Computed values

Q: What does MS-B86bl give for anti-ReO3 copper nitride (+0.8% biaxial strain in the (110) plane)?
A: The calculated E$_{g}$ (direct) is 0.705 eV.
In experiments on Cu3N (Pm-3m), the smallest direct gap is 2.15 eV (film, direct, activated reactive evaporation).

Q: What does TASK give for ZnSiO3 (R-3c)?
A: The calculated E$_{g}$ (direct) is 4.705 eV.

Q: What does HSE06 give for CuInGeO4 (I-4) (remark: doubtful)?
A: The calculated E$_{g}$ (direct) is 0.987 eV.

Q: What does HSEsol give for C$_{10}$H$_{12}$P$_{2}$O$_{4}$ (P$\bar{1}$) (at 1 GPa)?
A: The calculated E$_{g}$ (direct) is 4.535 eV.

Task: estimate the r2SCAN+D3(BJ) result for BiAsSb2S3Te3 (Pm) (on the lattice of ScBiSb2S3Te3) (remark: doubtful: the gap is so narrow that the bands may be crossed or inverted).
Answer: calculated E$_{g}$ (direct) 0.021 eV

Q: What does HSE06 give for Cd$_{2}$SiS$_{4}$ (I$\bar{4}$2m)?
A: The calculated E$_{g}$ (direct) is 3.627 eV.

Task: estimate the PBEsol result for Zn$_{3}$Cd$_{3}$SeTe$_{5}$ (P3m1) (at 1.5 GPa).
Answer: calculated E$_{g}$ (direct) 0.261 eV

Q: What does HSE06 give for a slab cut parallel to the (001) plane of SnHfO$_{4}$ (about 10 Å thick (on the ordered crystal's own axes), with Se for the outermost O)?
A: The calculated E$_{g}$ (direct) is 0.920 eV.

Task: estimate the MN15-L result for AlNaSe$_{2}$ (I$\bar{4}$2d).
Answer: calculated E$_{g}$ (direct) 3.501 eV

Task: estimate the SOGGA result for ZnSrF$_{4}$ (Cmcm).
Answer: calculated E$_{g}$ (direct) 3.977 eV

Task: estimate the GW (G0W0 from r2SCAN) result for monoclinic ZrO2 (P21/c) (+3% shear strain between [010] and [100]).
Answer: calculated E$_{g}$ (direct) 5.358 eV
Measurements on unstrained ZrO2 (monoclinic, P21/c) find a smallest direct gap of 5.3 eV (electron energy loss spectroscopy).

Q: What does PBEsol give for AuScS$_{2}$ (P3m1)?
A: The calculated E$_{g}$ (direct) is 1.199 eV.